NaMnO2 (Pmmn)
functional: r²SCAN+U
volume: 11 Å³/atom
experiment: volume 10.84 Å³/atom (diffraction)

ScPd6Ga2 (C2/m)
functional: DFT (r2SCAN)
volume: 15 Å³/atom

SrPb2Te3 (P-3m1)
functional: PET-OMAD-S (machine-learned potential)
volume: 35 Å³/atom

RbPbRhF6 (F-43m)
functional: PET-MAD-S 1.6 (machine-learned potential)
volume: 15 Å³/atom

ordered Sc0.6In0.4N (Immm)
functional: DFT (PBEsol)
volume: 12 Å³/atom

Pt2GaSe5F (P-3m1)
functional: r²SCAN+rVV10
volume: 22 Å³/atom

AgInSn (Cm)
functional: DFT (r2SCAN)
volume: 24 Å³/atom

Gd3ReO8 (P2_1/c)
functional: DFT (r2SCAN)
volume: 13 Å³/atom
experiment: volume 12.50 Å³/atom (diffraction)

InAlGa3PAs4 (Cm)
functional: GFN1-xTB (tight binding)
volume: 23 Å³/atom

Tm10S19 (P4_2/n)
functional: DFT (r2SCAN)
volume: 19 Å³/atom

B5O3N3 (Ama2)
functional: DFT (r2SCAN)
volume: 10 Å³/atom

ordered YIn0.5Ga1.5 (Fmmm)
functional: DFT (r2SCAN)
volume: 22 Å³/atom

Rb2ZrSiO5 (Pnma)
functional: DFT (r2SCAN)
volume: 14 Å³/atom

ordered Cd0.8Zn0.2S (I-4m2), -0.8% biaxial strain in the (001) plane
functional: DFT (LDA)
volume: 23 Å³/atom

BaZn2AlSi (I4mm)
functional: DFT (r2SCAN)
volume: 21 Å³/atom

KGaBr6 (P1), -1% uniaxial strain along [001]
functional: DFT (r2SCAN)
volume: 38 Å³/atom